Task: estimate the r2SCAN result for Cr2(CN2)3 (space group R-3c).
Answer: E_f -0.27 eV per atom

Task: estimate the r2SCAN result for tetragonal Hf4Sb2H (space group #107).
Answer: E_f -0.50 eV per atom

Q: What does r2SCAN+U+rVV10 give for AlCrF5 (space group Immm)?
A: The E_f is -3.34 eV per atom.

Task: estimate the r2SCAN result for monoclinic MoSeS (space group #6).
Answer: E_f -0.86 eV per atom

Task: estimate the r2SCAN result for La4BiO4(SO4)(OH)S2 (space group Cc).
Answer: E_f -2.60 eV per atom

Task: estimate the r2SCAN+rVV10 result for cubic Ra4PtSe3 (space group #221).
Answer: E_f -1.82 eV per atom

Q: What does r2SCAN give for orthorhombic SrBr2 (space group #29)?
A: The E_f is -2.42 eV per atom.
Experiment gives SrBr2 (P4/n) a formation enthalpy of -717.6 kJ/mol (298 K).

Q: What does r2SCAN+rVV10 give for tetragonal TlPSe2S (space group #136)?
A: The E_f is -0.23 eV per atom.

Task: estimate the r2SCAN result for Y3RuTe2 (space group P-3m1).
Answer: E_f -1.06 eV per atom

Task: estimate the r2SCAN result for Ti2NbCN2 (space group P3m1).
Answer: E_f -1.47 eV per atom

Task: estimate the r2SCAN result for hexagonal RuB2S3 (space group #182).
Answer: E_f -0.34 eV per atom

Task: estimate the PBE result for hexagonal PrPt2Be (space group #180) (no spin).
Answer: E_f -0.89 eV per atom

Task: estimate the r2SCAN result for Mg2Pt (space group P4/mmm).
Answer: E_f -0.69 eV per atom
When Mg2Pt (I4/mcm) is measured, the formation enthalpy is -196 kJ/mol (at 298 K, by solution calorimetry).

Task: estimate the PBE result for tetragonal HgAu2I4 (space group #88).
Answer: E_f -0.16 eV per atom

Q: What does r2SCAN give for BaGe2P2 (space group P42mc)?
A: The E_f is -0.63 eV per atom.

Q: What does r2SCAN give for rhombohedral Ca2EuSbO6 (space group #146)?
A: The E_f is -2.73 eV per atom.